Computed values

r2SCAN+U gives Ga2CrO5 (space group C2/c) a volume of 9.8 Å³/atom.
r2SCAN gives Zr10Ga6C (space group P-31m) a volume of 19.2 Å³/atom.
r2SCAN+rVV10 gives Hf3MoSe5Te3 (space group P3m1) a volume of 25.8 Å³/atom.
N12 predicts that CuAu (space group Pmma) has a volume of 14.5 Å³/atom. Experimentally, CuAu (P4/mmm) has a volume of 14.39 Å³/atom (diffraction).
r2SCAN predicts that MoNi2Rh (space group I-4m2) has a volume of 12.5 Å³/atom.
r2SCAN gives Zr2ZnN (space group C2/m) a volume of 16.1 Å³/atom.
r2SCAN predicts that Gd2Ir3Ge5 (space group Ibam) has a volume of 18.1 Å³/atom.
PET-OMat-S (machine-learned potential) predicts that HfSnO4 (space group P2_1/c) has a volume of 12.7 Å³/atom.
HSE06 gives InAl2P3 (space group Cmc2_1) a volume of 22.1 Å³/atom.
r2SCAN+U gives RbLaPuCl6 (space group P-31c) a volume of 36.7 Å³/atom.
r2SCAN+rVV10 gives Al(SH)S (space group Cmc2_1) a volume of 17.3 Å³/atom.
PBEsol gives MgYScPt2 (space group F222) a volume of 20.3 Å³/atom.
r2SCAN gives Ni5GeP (space group P4/mmm) a volume of 11.3 Å³/atom.
r2SCAN predicts that LiYSiO4 (space group P21/c) has a volume of 11.9 Å³/atom.
r2SCAN gives a random solid solution of Zn0.25Cu0.75WO4 (space group P2/c) (remark: The cell didn't keep the structure that is given, since the atoms of one kind of site moved 0.11 Å together and it was strained by 6%, so its values are those of a distorted form) a volume of 11.1 Å³/atom.
r2SCAN predicts that Ga2SnBi2 (space group I4/mmm) has a volume of 26.2 Å³/atom.
r2SCAN gives a random solid solution of BaSrCuO3 (space group Immm) a volume of 15.8 Å³/atom.
r2SCAN+rVV10 gives Rb2In2As2O (space group C2/m) a volume of 27.0 Å³/atom.
r2SCAN gives Mn5Co6Ga (space group Cmmm) a volume of 11.4 Å³/atom.
PBEsol predicts that Mg4SnZnO6 (space group C2/m) has a volume of 10.6 Å³/atom.
r2SCAN gives MgRh5 (space group R32) a volume of 14.0 Å³/atom.
r2SCAN predicts that Ba2Y(CO3)2F3 (space group Pbcn) has a volume of 13.9 Å³/atom. Measurements on it find a volume of 13.87 Å³/atom (diffraction).
r2SCAN predicts that NaCuCrS3 (space group P2_1/m) has a volume of 18.3 Å³/atom.
r2SCAN+U predicts that SrFeO(BO3) (space group Pnma) has a volume of 11.7 Å³/atom.
r2SCAN+rVV10 gives Au2(Se6)(AsF6)2 (space group P-1) a volume of 16.9 Å³/atom.
r2SCAN+U+rVV10 predicts that AgFeBr5 (space group C2/c) has a volume of 31.1 Å³/atom.
HSE06 predicts that ordered PbS0.75Te0.25 (space group C2/m) has a volume of 28.4 Å³/atom.
r2SCAN gives HfNiCuAl (space group F-43m) a volume of 14.2 Å³/atom.
r2SCAN+rVV10 predicts that Tl2CeUS4 (space group P2/m) has a volume of 27.6 Å³/atom.
HSE06 gives Cs3BiTe3 (space group R3m) a volume of 50.9 Å³/atom.
LDA gives ordered GaTe0.25Se0.25S0.5 (space group Cm) (+1% isotropic strain within the (100) plane) a volume of 24.2 Å³/atom.
PBEsol gives KNi2In9 (space group P6/mmm) a volume of 23.5 Å³/atom. In experiments on KNi2In9 (P6/mmm), the volume is 23.64 Å³/atom (293 K, diffraction).